First-principles data

compound, symmetry, functional, remark, result, observed
tetragonal Hg2SnSiAs4, "I-4, no. 82", r²SCAN+rVV10, -, energy above hull 31 meV/atom; cohesive energy 2.79 eV/atom; states at Fermi level 0.002 per eV per atom; unenhanced Sommerfeld coefficient 0.040 mJ/(mol K²); density 6.80 g/cm³; formation energy with spin-orbit coupling -0.049 eV/atom, -
RbK3Pd2As2, Pm, r²SCAN+rVV10, -, energy above hull 2 meV/atom; cohesive energy 2.80 eV/atom; states at Fermi level 0.33 per eV per atom; unenhanced Sommerfeld coefficient 6.16 mJ/(mol K²); density 4.21 g/cm³, -
Cr2Sb3, C2/m, r2SCAN, -, energy above hull 115 meV/atom; cohesive energy 2.93 eV/atom; states at Fermi level 0.35 per eV per atom; unenhanced Sommerfeld coefficient 4.10 mJ/(mol K²); density 6.72 g/cm³; formation energy with spin-orbit coupling -0.003 eV/atom, -
"amorphous cobalt-iron-niobium-phosphorus (48 at.% Co, 30 at.% Fe, 11 at.% Nb and 11 at.% P)", -, r2SCAN, a learned potential made the glass, vibrational entropy at 300 K 3.56 k_B per atom; zero-point energy 37.4 meV/atom, -
triclinic Bi2MgF12, "P-1, no. 2", r²SCAN+rVV10, -, vibrational entropy (50 K) 42 J/(mol K); vibrational entropy (100 K) 123 J/(mol K); vibrational entropy (200 K) 272 J/(mol K); vibrational entropy (298 K) 387 J/(mol K); vibrational entropy (600 K) 622 J/(mol K); vibrational entropy (1000 K) 808 J/(mol K), -
SmTiO3, Pnma, r²SCAN+U, -, isochoric heat capacity (50 K) 14.5 J/(mol K); isochoric heat capacity (100 K) 39.5 J/(mol K); isochoric heat capacity (200 K) 80.0 J/(mol K); isochoric heat capacity (298 K) 99.5 J/(mol K); isochoric heat capacity (600 K) 117.5 J/(mol K); isochoric heat capacity (1000 K) 122.0 J/(mol K), -
D022 TaAl3, I4/mmm, r2SCAN, -, volume at 300 K 15.80 Å³/atom; density at 300 K 6.88 g/cm³; static bulk modulus 143 GPa; bulk modulus at 0 K 140 GPa; bulk modulus at 300 K 138 GPa; heat capacity at constant pressure at 300 K 88.8 J/(mol K), "volume 15.75 Å³/atom (293 K, diffraction), density 7.02 g/cm³ (298 K)"
orthorhombic VPt2Ni, "F222, no. 22", PBEsol+DMFT, -, electronic heat capacity coefficient γ 13.504 mJ/(mol K²), -